| Crystal | Space group | System | Theory | Remark | Result | observed |
|---|---|---|---|---|---|---|
| ilmenite ZnSnO3 | - | - | DFT (r2SCAN) | - | enthalpy of formation -1.7 eV per atom | - |
| Li2Pt(IO3)6 | P3 | point defect Mg(Li), Wyckoff site 1a, x = 0, y = 0, z = 0 | r2SCAN with HSE06 band edges | - | (0/+1) defect level above the top of the valence band 2.31 eV; (0/+1) defect level below the bottom of the conduction band 1.23 eV | - |
| NiAl2Cl8 | C2/c | - | r2SCAN+U+rVV10 | - | √⟨u_a²⟩ of Ni at 298 K 0.139 Å; square root of the b-axis mean-square displacement of Ni at 298 K 0.151 Å; root-mean-square displacement of nickel along the c axis at 298 K 0.112 Å; √⟨u_a²⟩ of Al at 298 K 0.140 Å; square root of the b-axis mean-square displacement of Al at 298 K 0.151 Å; root-mean-square displacement of aluminum along the c axis at 298 K 0.118 Å | - |
| ZnSe | - | Al(Zn)-Cl(Se) complex | DFT (r2SCAN) | the host may rearrange around Al_Zn–Cl_Se(0) | metastable (0/+1) defect level above the top of the valence band 1.36 eV | - |
| La2Au3ZnIn4 | P-4m2 | - | DFT (r2SCAN) | - | n(Zn 3d) per atom summed over filled states 10; EF-referenced center of mass of the occupied Zn 3d partial DOS -7.46 eV; n(In 5s) per atom summed over filled states 1.2; EF-referenced center of mass of the occupied In 5s partial DOS -5.79 eV; n(In 5p) per atom summed over filled states 2.4; EF-referenced center of mass of the occupied In 5p partial DOS -2.71 eV | - |
| PbInSbBr6 | P-31c | - | r2SCAN+rVV10 | - | average QTAIM atomic volume of Pb 25.6 Å^3; average QTAIM atomic volume of In 30.7 Å^3; average QTAIM atomic volume of Sb 20.6 Å^3; average QTAIM atomic volume of Br 40.8 Å^3 | - |
| Ag2ZnFeF7 | Imma | - | hybrid DFT (HSE06) | - | calculated bandgap energy 2.9 eV | - |
| Cs2U3(HPO3)4(PO4)2 | C2/m | - | r2SCAN+U | - | elastic tensor component C46 -4.4 GPa | - |
| GaTaO4 | Cmmm | +2% [010] uniaxial strain | hybrid DFT (HSE06) | - | calculated bandgap energy 3.7 eV | unstrained GaTaO4 (P2/c): band gap = 4.61 eV (powder, diffuse reflectance) |
| Ba2YCr2F11 | P32 | - | r2SCAN+U | - | me* 25.00 mₑ | - |
| Ba2Nb2O5 | Cmcm | - | DFT (r2SCAN) | - | net spin moment 0.0 μB per atom | - |
| Ti2Mn | I4/mcm | - | DFT (r2SCAN) | - | mean sphere-integrated spin moment per Mn atom 2.57 μB | - |